First-principles data

DFT-r2SCAN run on Ga2B in C2/c finished: net magnetic moment = 0.00 μB/atom
DFT-r2SCAN run on Zr5Mn4Au in P4/mmm finished: net magnetic moment = 0.00 μB/atom
EV93 run on GaCoRhTi in F4̄3m, no. 216 (remark: not the ground state) finished: net magnetic moment = 0.25 μB/atom
DFT-r2SCAN run on CuAcKO₃ in C2/m, no. 12 finished: net magnetic moment = 0.00 μB/atom
DFT-r2SCAN run on V₂Si₂O₇ in Fd3̄m, no. 227 (remark: the magnetic order is undecided) finished: net magnetic moment = 0.36 μB/atom
r2SCAN+rVV10 run on NbTa₂Te₂S₄ in P3m1, no. 156 finished: net magnetic moment = 0.06 μB/atom
DFT-PBEsol run on PdCo₂SiO₄ in Fmm2, no. 42, -1.5% biaxial strain in the (001) plane finished: net magnetic moment = 0.74 μB/atom
PBEsol+SOC run on rhombohedral La2MnNiO6 in R-3 finished: net magnetic moment = 0.50 μB/atom; vs experiment: La2MnNiO6 (P21/c): saturation moment per atom 0.424 μB (polycrystal, magnetisation at 5 K and 5 T)
DFT-r2SCAN run on NbThSi₃ in P6₃/mmc, no. 194 finished: net magnetic moment = 0.00 μB/atom
r2SCAN+U run on A-site-ordered perovskite Mn₄Cu₃YO₁₂ in Im3̄, no. 204 finished: net magnetic moment = 0.50 μB/atom; vs experiment: saturation moment per atom 0.47 μB (distorted perovskite, NaMn7O12 type, 4.2 K, magnetisation isotherms)
r2SCAN+U run on Na₄SrFe₃P₄O₁₆ in Pm, no. 6 (remark: the magnetic order is undecided) finished: net magnetic moment = 0.14 μB/atom
r2SCAN+rVV10 run on BiSn₂F in P1, no. 1 finished: net magnetic moment = 0.00 μB/atom
DFT-r2SCAN run on Ga₃Co₂Sc in P6/mmm, no. 191 finished: net magnetic moment = 0.08 μB/atom
r2SCAN+rVV10 run on NiTaSe₅ in Cmcm, no. 63 finished: net magnetic moment = 0.00 μB/atom
r2SCAN+U+rVV10 run on CrNiTlCl₆ in P312, no. 149 finished: net magnetic moment = 0.00 μB/atom
DFT-r2SCAN run on EuLaNaH₆ in P3, no. 143 finished: net magnetic moment = 0.78 μB/atom
DFT-r2SCAN run on Co₃Pu₄Ce in P4/mbm, no. 127 finished: net magnetic moment = 0.04 μB/atom
DFT-r2SCAN run on FeCo4 in P-3m1 finished: net magnetic moment = 1.97 μB/atom; vs experiment: Fe0.2Co0.8 (alloy): saturation moment per atom 1.95 μB
DFT-r2SCAN run on EuCe₂RaO₆ in Pmc2₁, no. 26 finished: net magnetic moment = 0.70 μB/atom
DFT-r2SCAN run on Np₂Pa₂S₇ in Cm, no. 8 finished: net magnetic moment = 0.00 μB/atom
vdW-DF3-opt2 run on CeCo3B2 in P6/mmm finished: net magnetic moment = 0.00 μB/atom
DFT-r2SCAN run on Sc₇Si₃ in R3̄, no. 148 (remark: the magnetic order is undecided) finished: net magnetic moment = 0.00 μB/atom
DFT-r2SCAN run on Cu₂SrF₆ in C2/c, no. 15 (remark: the magnetic order is undecided) finished: net magnetic moment = 0.03 μB/atom
DFT-r2SCAN run on GaCr₂V in Ama2, no. 40 finished: net magnetic moment = 0.12 μB/atom
DFT-HSE06 run on BaK₂As₆ in Pa3̄, no. 205 finished: net magnetic moment = 0.00 μB/atom
DFT-r2SCAN run on IrFe₂Mn in P4/mmm, no. 123 finished: net magnetic moment = 0.46 μB/atom
DFT-r2SCAN run on CuLiNaOF₂ in I4/mmm, no. 139 finished: net magnetic moment = 0.00 μB/atom
HISS run on CrFeCoSn in F-43m finished: net magnetic moment = 2.19 μB/atom
r2SCAN+rVV10 run on LuTe₃ in Cmcm, no. 63 finished: net magnetic moment = 0.00 μB/atom
r2SCAN+U run on CrSrO₃ in P2₁/m, no. 11 finished: net magnetic moment = 0.00 μB/atom
r2SCAN+U run on RhNiO₄ in I4₁md, no. 109 finished: net magnetic moment = 0.13 μB/atom
HSE06+D3 run on La2S3 in Pnma finished: net magnetic moment = 0.00 μB/atom